DFT results

- F₆Hg₂Pa (#162): r2SCAN mean Bader charge (Hg) 0.46 e, mean Bader charge (Pa) 3.28 e, mean Bader charge (F) -0.70 e
- BaO₅PtSm₂ (#127), (100) slab, outermost layer Sm, subsurface 2 O: r2SCAN (remark: The ionisation energy lies outside the usual range, so it may be wrong) outer atoms move out from slab middle (Sm) -0.41 Å
- SrPt3Au9 (C2/m): r2SCAN states at the Fermi level per eV per atom of its element (Sr 4d) 0.14, states at the Fermi level per eV per atom of its element (Pt 5d) 0.42, states at the Fermi level per eV per atom of its element (Au 5d) 0.10
- AsCa₄OSb (#107), +1.6% equibiaxial strain in (100), other strain components zero: r2SCAN lowest optical phonon at the zone centre (negative if imaginary) 87.22 cm⁻¹
- Ti5Mo4Ni (P4/mmm): r²SCAN+rVV10 formation energy -0.11 eV/atom
- IrRuV₆ (#38): r2SCAN interband ε2 (0.5 eV) 70, interband ε2 (0.75 eV) 78, interband ε2 (1 eV) 61, interband ε2 (1.25 eV) 52, interband ε2 (1.5 eV) 43, interband ε2 (2 eV) 34
- Ge₂O₃ (#148): r²SCAN+rVV10 hole mass (harmonic mean over directions) 0.774 m_e
- Cmc2₁ Bi₂SiO₅(100)/R3̄ MnTiO₃(011̄2) heterostructure: r²SCAN+rVV10 with HSE06 band edges valence offset (film less substrate) -1.05 eV
- F₆GdK₃ (#14): r²SCAN+D4 lattice constant a 6.318 Å, lattice constant b 6.601 Å, lattice constant c 10.815 Å, cell angle β 123.96 degrees [observed: a = 6.376, b = 6.592 Å (single crystal, single-crystal X-ray diffraction, on the paper's own axes)]
- Si2O(BO3)2 (C2): G0W0 from r²SCAN computed least direct gap by G0W0 with spin-orbit coupling 9.66 eV, computed excess of the least direct gap over the band gap by G0W0 with spin-orbit coupling 0.07 eV
- S₄TeZr (#10), two-dimensional structure, 3L: LDA cleavage energy 0.26 J/m2
- AgBiS₄Zr (#74): r2SCAN strongest infrared line 129 cm-1, strongest infrared line's intensity 1048 km/mol, total infrared intensity 4835 km/mol, highest polar longitudinal frequency 336 cm-1
- Fm3̄m PbF₂(111) grown on C2/c Bi₂Se₃O₁₀(100): r²SCAN+rVV10 work of separation 0.364 J/m², shortest distance across 2.09 Å, interface dipole -0.776 eV
- BaGa₂I₄ (#12): r²SCAN+rVV10 distance to the next valence band 0.01 eV
- Na₅PaS₅ (#12): r2SCAN mean phonon frequency (Na) 160 cm-1, mean phonon frequency (Pa) 113 cm-1, mean phonon frequency (S) 205 cm-1
- NbO₂ (niobium(IV) oxide) (#14), vacant Nb site (Va_Nb): r²SCAN with HSE06 band edges transition level above valence band (+1/-1) 0.93 eV
- Pt₃Rh₇ (#12): r2SCAN mean Bader basin volume (Rh) 13.5 Å³, mean Bader basin volume (Pt) 15.7 Å³
- OS₇Sn₄ (#160): MN15 (remark: doubtful: it includes the strain energy of another functional's geometry) energy of mixing from SnS2 and SnO2 in the Fd-3m structure 29.04 meV/atom
- Ca₂LaMoO₆ (#14): r²SCAN+U electron mass (along b) 0.96 m_e, electron mass (along a) 0.98 m_e, electron mass (normal to the ab plane) 4.0 m_e
- CdMg₂S₅Zn₂ (#119), holes: HSE06 + SOC Seebeck coefficient at 900 K (doping 1e+18 per cm³) 775 μV/K, Seebeck coefficient at 900 K (doping 1e+19 per cm³) 577 μV/K, Seebeck coefficient at 900 K (doping 1e+20 per cm³) 380 μV/K, Seebeck coefficient at 900 K (doping 1e+21 per cm³) 194 μV/K
- AuLaN (#139): r2SCAN volume 20.8 Å³/atom
- n = 2 Ruddlesden–Popper O₇Sr₃Ti₂, (001) plane strained biaxially by +0.8%: r2SCAN lattice constant a 3.933 Å, lattice constant c 20.24 Å, density 4.992 g/cm³, mean distance to the nearest neighbour 2.111 Å, shortest distance from Ti to its first shell of neighbours 1.942 Å, longest distance from Ti to its first shell of neighbours 1.976 Å [observed: unstrained O7Sr3Ti2 (Ruddlesden-Popper n=2, I4/mmm): a = 3.899, c = 20.308 Å]
- F₈H₂LiPt (#2): r²SCAN+rVV10 quadrupole coupling size (H) 0.255 MHz, highest NQR line (H) 0.192 MHz
- BaN₂Si (#64), antisite Si on the N sublattice (Si_N), 8f site at (0, 0.1, 0.42): r²SCAN with HSE06 band edges (remark: further charges may be stable) emission width at 300 K (hole capture at charge -1) 0.45 eV
- Mo₇W₂₄Zr (#225): r2SCAN shear modulus 147 GPa, Young's modulus 379 GPa
- NaSr2LaTi4O12 (P-42m): r2SCAN distance to the next valence band 0.25 eV
- K3Co2Se3F (Amm2): r²SCAN+rVV10 density 3.37 g/cm³, cohesive energy 3.47 eV/atom
- AgAlCuPt (#47): optB88-vdW formation energy -0.35 eV/atom
- AlIn₂N₄Sc (#123): AK13 computed smallest direct gap 1.951 eV
- BN (boron nitride) (#187), 600 K: r²SCAN+rVV10 median speed (heat carriers along the worst direction) 2.4 km/s, median lifetime (heat carriers along the worst direction) 3.9 ps
- As₂RuZr₆ (#189): r2SCAN permittivity at 633 nm (ε1) -1.9, permittivity at 633 nm (ε2) 21
- Au₅Ge (#12): PBEsol lowest optical phonon at the zone centre (negative if imaginary) 41.34 cm⁻¹